First-principles data

Fm-3m GeTe(111)/R3m MoS2(0001) stack by r2SCAN+rVV10 with HSE06 band edges → valence band lineup (GeTe measured from MoS2) 1.11 eV, conduction band lineup (GeTe measured from MoS2) -0.02 eV
TiAg3Zn12 (P4/mmm), neutral Zn vacancy, site 2h at 0.5 0.5 0.25, Zn-rich by r2SCAN meta-GGA → formation energy of the unrelaxed defect 0.26 eV, ΔM_tot 0.0 Bohr magnetons
InY2C (P63/mmc) by r2SCAN meta-GGA → average volume per atom 23.0 Å3/atom
GaAl7O12 (R-3), Dy on Ga's site, in the growth that favours it most by r2SCAN with HSE06 band edges → formation energy E_f of the defect with charge +1 for a Fermi level at the top of the valence band 1.49 eV, formation energy E_f of the defect with charge 0 for a Fermi level at the top of the valence band 2.66 eV, formation energy E_f of the defect with charge -1 for a Fermi level at the top of the valence band 10.04 eV, formation energy E_f of the defect with charge -2 for a Fermi level at the top of the valence band 16.74 eV
C4HN5 (P21/c) by r2SCAN+rVV10 → 2p orbital population per C atom (occupied states) 2.6, carbon 2p band centre (filled states only, valence band top at zero) -4.86 eV, 1s orbital population per H atom (occupied states) 0.5, hydrogen 1s band centre (filled states only, valence band top at zero) -8.07 eV, 2p orbital population per N atom (occupied states) 3.3, nitrogen 2p band centre (filled states only, valence band top at zero) -3.12 eV
β-gallium nitride, -1% biaxial strain in the (110) plane by r2SCAN meta-GGA → strain energy 3.210 meV/atom, mean in-plane stress (negative in compression) -4.395 GPa
ScPO4 (Cmmm) by r2SCAN meta-GGA → lowest zone-centre optic mode frequency (negative when imaginary) 133.9 cm⁻¹
Al5Ru6W (Cmmm) by r2SCAN meta-GGA → interband imaginary permittivity ε″ at 0.5 eV 41, interband imaginary permittivity ε″ at 0.75 eV 21, interband imaginary permittivity ε″ at 1 eV 14, interband imaginary permittivity ε″ at 1.25 eV 10, interband imaginary permittivity ε″ at 1.5 eV 9.2, interband imaginary permittivity ε″ at 2 eV 12
LaBN2 (Cmc21) by r2SCAN+rVV10 → heat of formation -1.56 eV atom⁻¹
Ga3Nb12Si (Pmmm) by r2SCAN meta-GGA → reflectance at 450 nm 53 %, reflectance at 550 nm 58 %, reflectance at 633 nm 57 %, reflectance at 650 nm 57 %
Ni5CuBr12 (C2/m) by r2SCAN+U+rVV10 → average QTAIM atomic volume of Cu 11.3 Å3, average QTAIM atomic volume of Ni 11.0 Å3, average QTAIM atomic volume of Br 30.0 Å3
L12 GaFe3 (Pm-3m) by r2SCAN meta-GGA → average volume per atom 12.1 Å3/atom [experiment: volume = 12.45 Å³/atom (diffraction)]
AgSiBO4 (I-4) by r2SCAN meta-GGA → static dielectric constant κ 6.6
Sb2Se2Te (R3m), -3% uniaxial strain along [0001] by PET-OMat-S+D3(BJ) (machine-learned potential) → average volume per atom 27.7 Å3/atom [experiment: unstrained Sb2Se2Te (R3m): volume = 28.79 Å³/atom (diffraction)]
KF (Pm-3m) by r2SCAN meta-GGA → one-dimensional rms displacement of K atoms at 298 K 0.130 Å, one-dimensional rms displacement of F atoms at 298 K 0.128 Å
Zn13Fe (C2/m), +2.4% biaxial strain in the (001) plane by r2SCAN+rVV10 → near-Fermi-level density of states (DOS, window half-width ≈ 0.4 eV) 0.273 states/eV per atom
GaMgRbF6 (Imma) by r2SCAN shifted to the HSE06 gap → absorption threshold for vertical transitions at α = 1 μm⁻¹ 8.37 eV, calculated absorption edge offset above Eg 0.40 eV, absorption threshold for vertical transitions at α = 10 μm⁻¹ 9.33 eV, α_dir(589 nm) 0.00 per μm, ideal solar cell efficiency for a 0.5 μm thick absorber with direct absorption only 0.0 %
Pt9CoHf2 (P4/mmm) by r2SCAN with spin–orbit coupling → orbital magnetic moment of cobalt with spins along the b axis 0.067 Bohr magnetons
TiCaO2 (P63/mmc) by r2SCAN+U → incompressibility 172 GPa
Zn2AuRhBa4 (P-6m2) by r2SCAN meta-GGA → ħΩ_p 2.1 eV, Fermi-surface rms of the electron group velocity 0.37 ×10⁶ m/s, D(EF) including both spins 0.48 per eV per atom, Eliashberg coupling constant λ 0.27, transport EPC parameter 0.28, phonon energy at 50% of the integrated transport EPC strength λtr 7.5 meV
LaYAu4 (P4/mmm) by r2SCAN meta-GGA → unscreened Drude plasma energy 4.74 eV, lowest principal unscreened plasma frequency 4.54 eV, lowest plasmon energy ħω_pl 11.50 eV, plasmonic quality factor −ε1/ε2 at 633 nm 0.14, solar absorptance at zero transmittance 45 %, luminous transmittance T_lum for a 10 nm thin film 35 %
SnUS4 (C2/m) by r2SCAN+rVV10 → energy above the ground-state hull 216 meV/atom, cohesive energy of the solid 4.57 eV atom⁻¹, D_calc 5.16 g/cm³, heat of formation with spin-orbit effects included -0.968 eV atom⁻¹
YNbIr2Sb2 (Pmn21) by GW (G₀W₀@r2SCAN) → calculated bandgap 0.93 eV
LuNi2B2C (I4/mmm) by HSE06+D3 → Debye temperature θD 466 K [experiment: Debye temperature = 360 K (calorimetric, specific heat)]
Mg2CaAs2 (P-3m1), free holes by r2SCAN with spin–orbit coupling → Seebeck coefficient (1e+18 cm⁻³ doping, 900 K) 619 μV/K, Seebeck coefficient (1e+19 cm⁻³ doping, 900 K) 423 μV/K, Seebeck coefficient (1e+20 cm⁻³ doping, 900 K) 242 μV/K, Seebeck coefficient (1e+21 cm⁻³ doping, 900 K) 114 μV/K
AlRuO4 (P21/c) by r2SCAN shifted to the HSE06 gap → calculated absorption edge offset above Eg 0.12 eV, absorption threshold for vertical transitions at α = 10 μm⁻¹ 2.07 eV, α_dir(589 nm) 17 per μm, ideal solar cell efficiency for a 0.5 μm thick absorber with direct absorption only 23.2 %
UPd2Se4 (I41/a) by r2SCAN meta-GGA → net spin moment 0.29 μ_B/atom
AuNa2K3O2Te (P-4m2), +2% biaxial strain in the (001) plane, other dimensions held by r2SCAN meta-GGA → electron effective mass m* 1.03 m0
ZnSr2AsP (Cmc21), free holes by HSE06 with spin–orbit coupling → largest ratio of power factor to scattering time at 300 K 4.8 ×10¹⁰ W/(m K² s), largest ratio of power factor to scattering time at 600 K 16 ×10¹⁰ W/(m K² s), largest ratio of power factor to scattering time at 900 K 29 ×10¹⁰ W/(m K² s)
Zr3ZnAl3Ge2 (P-62m) by r2SCAN meta-GGA → G 62.6 GPa, Young's modulus of elasticity 161 GPa, Poisson ratio 0.28, D_calc 6.02 g/cm³, bulk modulus B 123 GPa, elastic anisotropy index Aᵁ 0.40
monoclinic zirconium molybdate (C2/c), -1% uniaxial strain along [100] by HSE06 hybrid DFT → calculated bandgap 4.36 eV
monolayer SnO on PdTe2 by r2SCAN+rVV10 → energy per unit area to separate the interface into unrelaxed slabs 0.262 J m⁻², monolayer–substrate separation 3.348 Å, WF of the contact 4.813 eV, vacuum level shift on adding the 2D layer -0.488 eV